When Sm4MgCu (space group F-43m) is calculated with the free ion's multiplets, the effective magnetic moment of the free f ion at 300 K is 1.6 μ_B. We ran DFT (r2SCAN) on Cs2TlBi (space group Fm-3m) and found that its calculated Eg is 0.3 eV. We ran DFT (r2SCAN) on GaAl3N4 (space group I-42m) (remark: doubtful) and found that its electron effective mass m* is 0.38 m_0. We ran r2SCAN+U on monoclinic CsAgMnO₃ (cesium silver manganese oxide) (space group P2₁/m, monoclinic) and found that its calculated Eg is 1.9 eV. We ran DFT (r2SCAN) on LaMn7O12 (space group Im-3) and found that its largest atomic magnetic moment is 3.41 μ_B, its Js is 1.57 T and its abs((N_↑ − N_↓)/(N_↑ + N_↓)) at EF is 100 %. In experiments on LaMn7O12 (C2/m), the ordered moment is 3.86 μB (for Mn, the largest, on the A-site manganese, at 1.5 K, by neutron diffraction, on a powder) and the net moment is 0.2 μB/atom (a remanent moment, at a low temperature, by magnetisation measurements, on a polycrystal). When ZrCoC2 (space group Amm2) is calculated with a learned potential, quasi-harmonic to first order, on a structure that the potential relaxed and DFT didn't, the thermal expansion coefficient along the c axis at 300 K from a machine-learned potential is 7.1 ×10⁻⁶ K⁻¹. When alpha-TiCl₃ (space group R3̄, rhombohedral) is calculated with r2SCAN+rVV10 (remark: the magnetic order is undecided), the largest atomic magnetic moment is 0.80 μ_B, the Js is 0.12 T and the energy gain of the FM state over the most stable alternative spin configuration is 1 meV per magnetic atom. We ran DFT (r2SCAN) on orthorhombic ThBiSb (thorium bismuth antimonide) (space group Pnma, orthorhombic) and found that its formation energy from the elements is -0.8 eV atom⁻¹. When BiAlO3 (space group Cmcm) is calculated with hybrid DFT (HSE06), the cell volume per atom is 13 Å3/atom. We ran DFT (LDA) on cubic YRh₃Al intermetallic (space group Pm3̄m, cubic) and found that its bulk modulus B is 143 GPa. We ran DFT (LDA) on tetragonal C2 Si1 Ti1 (space group P4̄m2, tetragonal) (ε_biax = -1.6% in the (110) plane) and found that its calculated Eg^dir is 0.336 eV. When CdTe (space group Cmc21) is calculated with PET-OMAD-S (machine-learned potential), the polycrystalline shear modulus in the Voigt-Reuss-Hill approximation is 13.02 GPa, the VRH Young's modulus is 35.27 GPa, the highest zone-center phonon frequency of the computed cell is 148.7 cm⁻¹, the Hill-averaged Poisson ratio is 0.355, the longitudinal sound speed in the polycrystalline material is 3.152 km/s and the polycrystalline transverse sound velocity is 1.496 km/s. Experimentally, CdTe (F-43m) has a shear modulus of 13.9 GPa (polycrystal). Experimentally, CdTe (zincblende, F-43m) has a Young's modulus of 37 GPa, a Poisson's ratio of 0.41, a longitudinal speed of sound of 3.4 km/s (300 K) and a transverse speed of sound of 1.7 km/s (300 K). When Cs₂AgSbCl₆ double perovskite (ε_biax = +1.2% in the (111) plane) is calculated with DFT-PBEsol, the electron effective mass m* is 0.35 m_0. When tetragonal ordered Sr₀.₅Ca₀.₅O (space group P4/mmm, tetragonal) is calculated with PBE+D3, the calculated Eg is 3.3 eV. When a 2D sheet of monoclinic Ga1 Sb3 Se4 Te2 (space group Cm, monoclinic) (1-layer) is calculated with PBE+D3(BJ), the cleavage energy Ecl is 0.5 J/m^2. We ran PET-OMAD-S (machine-learned potential) on HgZnSe2 (space group P3m1) and found that its lowest ω_opt(Γ) (< 0 if imaginary) is 31.18 cm⁻¹. We ran DFT (LDA) on the neutral point defect V_O (site 4 of 4) in monoclinic Mg₄CdCuO₆ (magnesium cadmium copper oxide) (space group P2/m, monoclinic) (24 atoms/cell) and found that its calculated largest Eg near the Fermi energy is 0.242 eV. When cubic ZrRuSb (zirconium ruthenium antimonide) (space group F4̄3m, cubic) is calculated with DFT (LDA), the cell volume per atom is 20 Å3/atom. When TiN (titanium nitride) (uniaxially strained by +1% along [111]) is calculated with DFT (r2SCAN), the density of electronic states g(E) within roughly 0.2 eV on either side of the Fermi level is 0.412 states/eV per atom, the mean magnitude of the group velocity on the Fermi surface is 7.201 10⁵ m/s, the intraband plasma frequency ωp (isotropic average) is 7.817 eV, the ħω_p,ab is 7.867 eV, the c-axis Drude plasma frequency is 7.718 eV and the orientation-averaged ρλ product is 6.022 10⁻¹⁶ Ω m². In the lab, unstrained TiN (Fm-3m) shows a plasma energy of 7 eV. When Li2CuTaSe4 (space group P-42m) is calculated with r2SCAN+rVV10, the cell volume per atom is 27 Å3/atom. We ran DFT-PBE on monoclinic Be4 N4 Si1 (space group Pm, monoclinic) and found that its cell volume per atom is 8 Å3/atom. We ran G0W0 with the Bethe-Salpeter equation (from r2SCAN) on cubic F1 La1 O1 (space group F4̄3m, cubic) and found that its calculated optical energy gap from BSE on top of G0W0 is 6.92 eV, its lowest direct excitonic transition energy from G₀W₀ and the Bethe–Salpeter equation is 6.92 eV and its calculated binding energy of the exciton associated with the optical gap is 0.66 eV. When tetragonal B1 S4 Ta1 (space group I4₁/amd, tetragonal) is calculated with rev-vdW-DF2, the calculated minimum direct band gap is 1.05 eV. We ran DFT (r2SCAN) on Ni3Bi (space group P63/mmc) and found that its total magnetic moment per atom is 0.3 μB per atom. When a 2D sheet of S1 Se1 Zr1 is calculated with vdW-DF-C09, the electron effective mass m* is 1.03 m_0. We ran DFT-PBEsol on pyrite-type MgSe₂ (space group Pa3̄, cubic) and found that its lowest ω_opt(Γ) (< 0 if imaginary) is 71.04 cm⁻¹, its mean phonon thermal conductivity κph at a temperature of 300 K is 5.730 W m⁻¹ K⁻¹ and its κl,avg (300 K, no isotope scattering) is 6.146 W m⁻¹ K⁻¹. When Ni6Ge2Si (space group P-62m) is calculated with DFT (r2SCAN), the density is 8.40 g/cm^3, the E_hull (compound itself excluded from the hull) is -13 meV/atom, the crystal binding energy relative to isolated atoms is 4.85 eV atom⁻¹ and the N(EF) is 0.26 per eV per atom. We ran GW (G0W0 from PBE) on rocksalt SrS and found that its calculated Eg^dir is 4.396 eV. Experiment gives it a smallest direct gap of 4.83 eV (NaCl structure, 2 K, at X). We ran DFT (r2SCAN) on cubic Y₃CdN (yttrium cadmium nitride) (space group Pm3̄m, cubic) and found that its density is 5.82 g/cm^3, its crystal binding energy relative to isolated atoms is 4.64 eV atom⁻¹ and its N(EF) is 0.35 per eV per atom. When magnesium-doped c-AlN with a doping level of 10^16.5 cm⁻³, grown in 10^0 bar of hydrogen at 650 °C (anion share 1) and post-annealed at 650 °C is calculated with VASP (PBEsol with hybrid band edges) (remark: hydrogen from H2 or its compound with the anion, whichever gives it the lower chemical potential), the EA − EV is 0.444 eV. When monoclinic Sr₂RuTaO₆ (strontium ruthenium tantalum oxide) (space group C2/m, monoclinic) is calculated with DFT (r2SCAN), the total magnetic moment per atom is 0.1 μB per atom. We ran PET-OMAD-S (machine-learned potential) on Mg2AgRh (space group Fm-3m) and found that its bulk modulus B is 94 GPa.